Compound	Space group	System	lab value	Theory	Remark	Result
Au4Pb intermetallic	I4/m	-	-	PBEsol	-	DOS within ~0.2 eV of E_F 0.306 states/eV per atom; polycrystalline shear modulus in the Voigt-Reuss-Hill approximation 22.17 GPa; isotropic Young's modulus in the Voigt–Reuss–Hill (VRH) scheme 62.59 GPa; elastic stiffness c11 141.4 GPa; elastic stiffness c12 92.82 GPa; elastic stiffness c13 115.6 GPa
Al5 Co2 Cu1 Pt1 Ru1	Cm	uniaxial strain ε = +3% along [010]	-	EV93	-	calculated band gap 0.0 eV
InTe(100) (Fm-3m) deposited on Cr3Si(100) (Pm-3n)	-	-	-	r²SCAN+rVV10	-	W_sep 2.61 J m-2; d_min (film–substrate) 2.65 Å; CPD 0.47 eV
Ba2Ca3Ag2 intermetallic	C2/m	-	-	r2SCAN	-	elastic stiffness constant C11 26.3 GPa; elastic stiffness constant C12 16.4 GPa; elastic stiffness constant C13 13.3 GPa; elastic stiffness constant C22 27.1 GPa; elastic stiffness constant C23 16.4 GPa; elastic stiffness constant C33 25.3 GPa
Sn5Te4 (tin telluride)	Cm	-	-	r²SCAN+rVV10	-	volume 32 A^3/atom
Ba2Hf3O8	C2/m	Hf on Ba's site, in the growth that favours it most	-	r²SCAN with HSE06 band edges	-	ΔE_f(q = +2) with the Fermi energy at the VBM -6.82 eV
BaBi2B4O10	P21/c	Pr on Bi's site, site 4e at 0.48 0.18 0.62	-	r²SCAN with HSE06 band edges	further charges may be stable	free-to-bound emission linewidth at 300 K (electron capture in charge state +1) 0.74 eV
Co3Ir intermetallic	P3m1	-	-	PBEsol	-	total magnetic moment per atom 1.2 Bohr magnetons per atom
Fe2O3 (iron oxide)	C2/c	-	volume 10.07 Å³/atom (293 K, diffraction)	r²SCAN+U	-	volume 11 A^3/atom
B2 YRh	Pm-3m	-	volume 19.77 Å³/atom (diffraction)	PET-OMATPES (a learned potential that was trained on r²SCAN), at its own relaxed structure and not DFT's	-	volume 20 A^3/atom
La3Fe13B2 (lanthanum iron boride)	P6/mmm	-	-	r2SCAN	-	boron electric field gradient (V_zz) -0.43 ×10²¹ V/m²; quadrupole asymmetry parameter for boron 0.00; modulus of the boron nuclear quadrupole coupling e²Qq/h 0.425 MHz; highest pure quadrupole resonance frequency of boron 0.212 MHz
Gd6BCl12	R-3	-	-	r²SCAN+rVV10	-	conduction-band density-of-states effective mass 2.6 m_0; conduction band effective density of states N_c at 300 K 1.1e+20 per cm³; gap to the next-higher conduction band in the same spin channel 0.00 eV; energy of the opposite-spin conduction band minimum above the CBM 0.38 eV; m_h 1.9 m_0; m_dh* 1.2 m_0